NaZnAs [P4/nmm]; PBEsol; entropy at 298.15 K: 111.15 J/(mol K)
As1 K1 Zn1 [P6$_3$/mmc]; PBEsol; entropy at 298.15 K: 118.11 J/(mol K)
AlB2-type ZrB$_2$, at 10 GPa; LDA; entropy at 298.15 K: 32.49 J/(mol K) [experiment: ZrB2 (P6/mmm) at ambient pressure: standard entropy = 35.94 J/(mol K) (298.15 K, adiabatic calorimetry)]
delafossite CuInO$_2$ [R-3m]; PBE; entropy at 298.15 K: 99.36 J/(mol K)
Li1 Mg1 [P-6m2]; PBEsol; entropy at 298.15 K: 57.26 J/(mol K)
Rb1 S2 Y1 [R-3m]; PBEsol; entropy at 298.15 K: 137.56 J/(mol K)
As1 Cd1 K1 [P4/nmm]; PBEsol; entropy at 298.15 K: 127.71 J/(mol K)
Hg1 Te2 Zn1 [P3m1]; PBEsol; entropy at 298.15 K: 190.60 J/(mol K)
Ga2NP [P-4m2]; PET-OMAD-S (machine-learned potential); entropy at 298.15 K: 89.12 J/(mol K)
delafossite ScCuO2 [R-3m]; PBEsol; entropy at 298.15 K: 88.04 J/(mol K)
hexagonal MgB$_2$; PET-OMAD-S (machine-learned potential); entropy at 298.15 K: 34.23 J/(mol K) [experiment: standard entropy = 8.6 cal/(mol K) (298 K)]
wurtzite CdSe [P63mc]; PET-OMAD-S (machine-learned potential); entropy at 298.15 K: 87.06 J/(mol K) [experiment: standard entropy = 83.3 J/(mol K) (hexagonal, 298 K)]
wurtzite InN [P63mc]; PET-OMAD-S (machine-learned potential); entropy at 298.15 K: 46.72 J/(mol K) [experiment: standard entropy = 43.5 J/(mol K) (hexagonal, 298 K)]
Ag2 Sc1 [I4/mmm]; PET-OMAD-S (machine-learned potential); entropy at 298.15 K: 113.19 J/(mol K)
hcp Mg, at 0.5 GPa; PET-OMAD-S (machine-learned potential); entropy at 298.15 K: 30.90 J/(mol K) [experiment: Mg (P63/mmc) at ambient pressure: standard entropy = 7.77 cal/(mol K) (298 K, heat capacity integration)]
As1 K3 [P6$_3$/mmc]; PET-OMAD-S (machine-learned potential); entropy at 298.15 K: 196.36 J/(mol K)
hcp Re, at 8 GPa; PBEsol; entropy at 298.15 K: 35.47 J/(mol K) [experiment: Re (P63/mmc) at ambient pressure: standard entropy = 37 J/(mol K) (298 K)]
rutile GeO$_2$ [P4$_2$/mnm], at 4 GPa; PBEsol; entropy at 298.15 K: 41.91 J/(mol K) [experiment: GeO2 (tetragonal, P42/mnm) at ambient pressure: standard entropy = 9.5 cal/(mol K) (298 K)]
alpha-Ta2C [P-3m1], at 3 GPa; PBEsol; entropy at 298.15 K: 71.28 J/(mol K) [experiment: Ta2C (α, hexagonal, P-3m1) at ambient pressure: standard entropy = 81.6 J/(mol K) (298 K)]
In1 Na1 Se2 [R-3m]; PBEsol; entropy at 298.15 K: 159.20 J/(mol K)
rutile SnO2 [P42/mnm], started as rutile; PET-OMAD-S (machine-learned potential); entropy at 298.15 K: 56.97 J/(mol K) [experiment: standard entropy = 49 J/(mol K) (tetragonal, 298.15 K)]
CuPt-ordered InGaAs$_2$; PBEsol; entropy at 298.15 K: 144.68 J/(mol K)
2H-CuAlO$_2$ [P6$_3$/mmc]; PET-OMAD-S (machine-learned potential); entropy at 298.15 K: 68.96 J/(mol K) [experiment: CuAlO2 (R-3m): standard entropy = 67 J/(mol K) (298 K)]
D022 VAl3 [I4/mmm]; PBEsol; entropy at 298.15 K: 83.08 J/(mol K)